Calculated properties

| Crystal | Space group | Case | Functional | Remark | Result | lab value |
|---|---|---|---|---|---|---|
| triclinic ZnSnP₂O₇ | P1̄, no. 2 | - | DFT-r2SCAN | - | average vibrational frequency of the zinc atoms 175 cm^-1; average vibrational frequency of the tin atoms 114 cm^-1; average vibrational frequency of the phosphorus atoms 633 cm^-1; average vibrational frequency of the oxygen atoms 507 cm^-1 | - |
| orthorhombic ordered Rb₀.₅Li₀.₅Cl | Cmcm, no. 63 | - | r2SCAN+rVV10 | - | conduction-band effective mass along c 0.44 m_e; electron m* (∥ a) 0.46 m_e; electron effective mass along the b axis 0.48 m_e | - |
| orthorhombic Li₂AgCuS₂ | Ibam, no. 72 | - | r2SCAN shifted to the HSE06 gap | - | refractive index for 589 nm light polarised parallel to the a-axis 2.37; refractive index nb at 589 nm 2.39; refractive index along the c axis at 589 nm 2.39 | - |
| Ru2Pt3 | R-3m | - | PBEsol+DMFT | - | largest lasting magnetic moment of any d shell in the paramagnetic regime 0.109 Bohr magnetons; largest instantaneous d-shell moment m_inst 1.610 Bohr magnetons; quasiparticle mass enhancement factor m*/mb 1.089 | - |
| rhombohedral Pt₃Te₄ (0001)/cubic LiH (100) interface | - | - | r2SCAN+rVV10 with HSE06 band edges | this method failed a lab check: a barrier's change between two metals on one substrate | barrier height ΦBn 3.14 eV; barrier height ΦBp 0.826 eV | - |
| YPb₂/Si (001) Schottky contact | - | - | r2SCAN with HSE06 band edges | this method failed its lab check | barrier height ΦBn 0.21 eV; barrier height ΦBp 0.91 eV | - |
| tetragonal CaHf₂Pd₃ | P4/mmm, no. 123 | - | DFT-r2SCAN | - | Hf quadrupolar coupling magnitude 512 MHz; frequency of the uppermost Hf NQR line 110 MHz | - |
| monoclinic C₆N₁₂O₁₆ | P2₁/c, no. 14 | - | HSE06+D3 | - | volume 12.0 A^3/atom | volume 12.14 Å³/atom (298 K, diffraction) |
| CuAsF5 | C2/c | sheet, 2 layers | SevenNet-0+D3(BJ) (machine-learned potential) | not the ground state | cleavage energy Ecl 0.36 J/m2 | - |
| LiCuH2 | R-3m | - | DFT-r2SCAN | - | net spin moment 0.00 μB/atom | - |
| tetragonal SrRhZn₃ | P4/nmm, no. 129 | - | DFT-r2SCAN | - | interband ε2 at 3 eV 6.5; interband ε2 at 5 eV 5.5 | - |
| monoclinic Li₃P₁₁ | Cm, no. 8 | - | DFT-r2SCAN | - | me* 0.67 m_e | - |
| tetragonal BaCu₂Ge₂ | I4/mmm, no. 139 | - | DFT-r2SCAN | - | mean ε2 over 800–2500 nm (interband only, no Drude term) 12 | - |
| triclinic Ag₂HgCl₃I | P1, no. 1 | - | DFT (LDA) | - | E_form -0.57 eV/atom | - |
| orthorhombic Ti₃O₃N₂ | Cmcm, no. 63 | F at the O position, site 8f at 0 0.04 0.12 | r2SCAN with HSE06 band edges | further charges may be stable | (1+/0) charge transition level above the VBM 2.72 eV; (1+/0) charge transition level below the CBM 0.01 eV | - |
| orthorhombic Ga₂VO₄ | Imma, no. 74 | at 300 K | r2SCAN+U | - | 50% quantile of the κL-weighted phonon frequency distribution for a 100 nm grain size 112 cm^-1; 90% quantile of the κL-weighted phonon frequency distribution for a 100 nm grain size 257 cm^-1 | - |
| monoclinic KBi₂VO₆ | Cc, no. 9 | - | r2SCAN+rVV10 | - | ρ 6.14 g/cc; cohesive energy 4.77 eV/atom | - |
| B1 manganese(II) oxide | - | - | r2SCAN+U | - | net spin moment 0.00 μB/atom | - |
| tetragonal Sc₆CrS₈ | I4/mmm, no. 139 | - | DFT-r2SCAN | - | average net Bader charge per Sc atom 1.72 e; average net Bader charge per Cr atom 1.22 e; average net Bader charge per S atom -1.44 e | - |
| Zr2Pd2InBi | I-42d | - | DFT-r2SCAN | - | static εr 25.1 | - |
| tetragonal CsMg₄SbP₂ | P4/mmm, no. 123 | - | r2SCAN+rVV10 | - | closest Mg–P contact distance 2.55 Å; closest Mg–Sb contact distance 2.91 Å; closest Cs–P contact distance 3.95 Å | - |
| monoclinic HfZrTiNi₂Pd₂As₄ | Pm, no. 6 | - | DFT-r2SCAN | - | C46 0.6 GPa | - |
| orthorhombic KAgPuS₃ | Cmcm, no. 63 | - | r2SCAN+rVV10 | - | E above hull 0.0 meV per atom; cohesive energy 4.24 eV/atom; ρ 5.54 g/cc; heat of formation with spin-orbit effects included -1.408 eV/atom | - |
| Rb2HfS4 | Pbca | - | r2SCAN+rVV10 | - | E above hull 0.0 meV per atom; cohesive energy 4.47 eV/atom; ρ 4.15 g/cc; heat of formation with spin-orbit effects included -1.520 eV/atom | - |
| orthorhombic Sr₂Pt₂Sn | Immm, no. 71 | - | PET-OMat-S (machine-learned potential) | - | lowest optical-branch frequency at the BZ center (negative for an imaginary mode) 57.63 cm^-1 | - |
| Na5H29I2O24 | P-1 | (101) surface, ending in 3 H over H, from the bulk band edges | DFT-HSE06 | - | surface ionisation energy 7.07 eV | - |
| ScNbO4 | Cmc21 | +0.8% biaxial strain in the (001) plane | DFT-HSE06 | - | lowest optical-branch frequency at the BZ center (negative for an imaginary mode) 43.45 cm^-1 | - |
| rhombohedral SnB₂VO₆ | R3̄, no. 148 | -1.6% uniaxial strain along [0001] | DFT-HSE06 | doubtful: the k-points may have missed a band edge, or a crossing of bands | calculated VBM–CBM gap 2.13 eV | - |
| ScSnSbTe4 | R3m | +2% uniaxial strain along [0001] | optB86b-vdW | - | calculated minimum direct band gap 0.558 eV | - |
| monoclinic Tl₃BSe₃ | P2₁/m, no. 11 | Be at the B position, in the growth that favours it most | r2SCAN+rVV10 with HSE06 band edges | - | defect formation energy at mid-gap 0.25 eV | - |
| TiPt8 on InP(110) | - | - | r2SCAN with HSE06 band edges | this method failed its lab check | barrier height ΦBn 0.27 eV; barrier height ΦBp 1.06 eV | - |
| hexagonal Lu₅NiPb₃ | P6₃/mcm, no. 193 | - | DFT-r2SCAN | - | unscreened free-carrier plasma energy ħω_p 2.62 eV; lowest principal unscreened plasma frequency 2.12 eV; lowest-energy plasmon 13.49 eV; solar energy absorption of an opaque layer 46 %; fraction of daylight transmitted by a 10-nm-thick film 26 %; hyperbolic bandwidth 0.00 eV | - |